DFT results

Measurements on LiI (Fm-3m) find a highest zone-centre phonon of 144 cm⁻¹ (film, far-infrared transmission).
Task: estimate the r²SCAN+rVV10 result for hexagonal LiI (remark: without LO-TO splitting).
Answer: highest zone-center phonon frequency 315 cm⁻¹

Q: What does PET-MAD-S 1.6 (machine-learned potential) give for LiZrRhSi (F-43m) (remark: without LO-TO splitting)?
A: The highest zone-center phonon frequency is 383 cm⁻¹.

Task: estimate the r²SCAN result for Hf2TiPt4Sb4 (I-42m) (remark: without LO-TO splitting).
Answer: highest zone-center phonon frequency 256 cm⁻¹

Task: estimate the HSE06 result for Mg2HfTiIr2Zn2 (P-4m2) (remark: without LO-TO splitting).
Answer: highest zone-center phonon frequency 320 cm⁻¹

Q: What does MACE-MPA-0 (machine-learned potential) give for BaSc2O2 (I4/mmm) (remark: without LO-TO splitting)?
A: The highest zone-center phonon frequency is 491 cm⁻¹.

Q: What does r²SCAN give for SrCaAl2Si2O8F2 (C2) (remark: without LO-TO splitting)?
A: The highest zone-center phonon frequency is 961 cm⁻¹.

Task: estimate the r²SCAN result for Cu3(PF6)F6 (Im-3m) (remark: has imaginary modes; without LO-TO splitting).
Answer: highest zone-center phonon frequency 810 cm⁻¹

Q: What does SevenNet-0 (machine-learned potential) give for AlB2-type ScB2 (P6/mmm) (remark: without LO-TO splitting)?
A: The highest zone-center phonon frequency is 580 cm⁻¹.

Q: What does HSE06 give for RbInSe (Cmcm) (remark: without LO-TO splitting)?
A: The highest zone-center phonon frequency is 183 cm⁻¹.

Task: estimate the r²SCAN result for InGaO2 (Pbca) (remark: without LO-TO splitting).
Answer: highest zone-center phonon frequency 797 cm⁻¹

Task: estimate the r²SCAN+U result for LiFeGe2O6 (C2/c) (remark: without LO-TO splitting).
Answer: highest zone-center phonon frequency 846 cm⁻¹

Task: estimate the r²SCAN result for SrTa2O6 (P4/mmm) (remark: without LO-TO splitting).
Answer: highest zone-center phonon frequency 906 cm⁻¹

Task: estimate the PET-OMat-S+D3(BJ) (machine-learned potential) result for LiNbO2 (P63/mmc) (under biaxial strain of -2% in the (10-10) plane) (remark: without LO-TO splitting).
Answer: highest zone-center phonon frequency 718 cm⁻¹

Q: What does r²SCAN+U give for La7AgMn8O24 (Pm-3m) (remark: has imaginary modes; without LO-TO splitting)?
A: The highest zone-center phonon frequency is 620 cm⁻¹.

Q: What does r²SCAN give for PbSi3CGe3 (Pmm2) (remark: without LO-TO splitting)?
A: The highest zone-center phonon frequency is 749 cm⁻¹.

Task: estimate the r²SCAN result for Al2CS (P-4m2) (remark: without LO-TO splitting).
Answer: highest zone-center phonon frequency 715 cm⁻¹

Q: What does HISS give for TiTaWAl (Pmmm) (remark: without LO-TO splitting)?
A: The highest zone-center phonon frequency is 363 cm⁻¹.

Q: What does PET-OMat-S (machine-learned potential) give for Cd4Pb2SSe5 (P3m1) (remark: without LO-TO splitting)?
A: The highest zone-center phonon frequency is 199 cm⁻¹.

Q: What does r²SCAN give for BaMnP2S8 (P-3) (remark: without LO-TO splitting)?
A: The highest zone-center phonon frequency is 591 cm⁻¹.

Task: estimate the EAM (force field) result for Fe2PtNi (I4/mmm) (remark: without LO-TO splitting).
Answer: highest zone-center phonon frequency 269 cm⁻¹

Task: estimate the SevenNet-0 (machine-learned potential) result for LaPd2Pt2Ag (Imm2) (remark: without LO-TO splitting).
Answer: highest zone-center phonon frequency 237 cm⁻¹

Q: What does PBEsol give for MgGa2Se4 (Fd-3m) (remark: without LO-TO splitting)?
A: The highest zone-center phonon frequency is 282 cm⁻¹.

Task: estimate the PET-MAD-S 1.6 (machine-learned potential) result for cubic CaSnO3 (remark: without LO-TO splitting).
Answer: highest zone-center phonon frequency 753 cm⁻¹

Task: estimate the PBEsol result for In3Al2SbS6 (C2/m) (remark: without LO-TO splitting).
Answer: highest zone-center phonon frequency 341 cm⁻¹

Q: What does MACE-MPA-0 (machine-learned potential) give for WPtHg (P4/nmm) (remark: without LO-TO splitting)?
A: The highest zone-center phonon frequency is 170 cm⁻¹.

Q: What does PBEsol give for SrCu2SiSSe3 (P1) (remark: without LO-TO splitting)?
A: The highest zone-center phonon frequency is 462 cm⁻¹.

Q: What does PET-OMAD-S (machine-learned potential) give for InGa2Al2Sb5 (I-4m2) (remark: without LO-TO splitting)?
A: The highest zone-center phonon frequency is 331 cm⁻¹.

Q: What does PET-OMat-S (machine-learned potential) give for CdIn2SnN4 (I-42m) (constrained to the CdIn2GeN4 lattice) (remark: without LO-TO splitting)?
A: The highest zone-center phonon frequency is 661 cm⁻¹.

Q: What does r²SCAN+U give for SrGeVO5 (C2/c) (remark: has imaginary modes; without LO-TO splitting)?
A: The highest zone-center phonon frequency is 863 cm⁻¹.

Task: estimate the r²SCAN result for Gd(HF)(BF4)2F (P21/m) (remark: has imaginary modes; without LO-TO splitting).
Answer: highest zone-center phonon frequency 3275 cm⁻¹

Experiment gives HgS (F-43m) a highest zone-centre phonon of 177 cm⁻¹ (film, optical spectra).
Task: estimate the PBEsol result for beta-HgS (F-43m) (under biaxial strain of +3% in the (001) plane) (remark: without LO-TO splitting).
Answer: highest zone-center phonon frequency 173 cm⁻¹

Task: estimate the PET-OMat-S (machine-learned potential) result for Ca2ScNbO6 (P4/mmm) (remark: without LO-TO splitting).
Answer: highest zone-center phonon frequency 778 cm⁻¹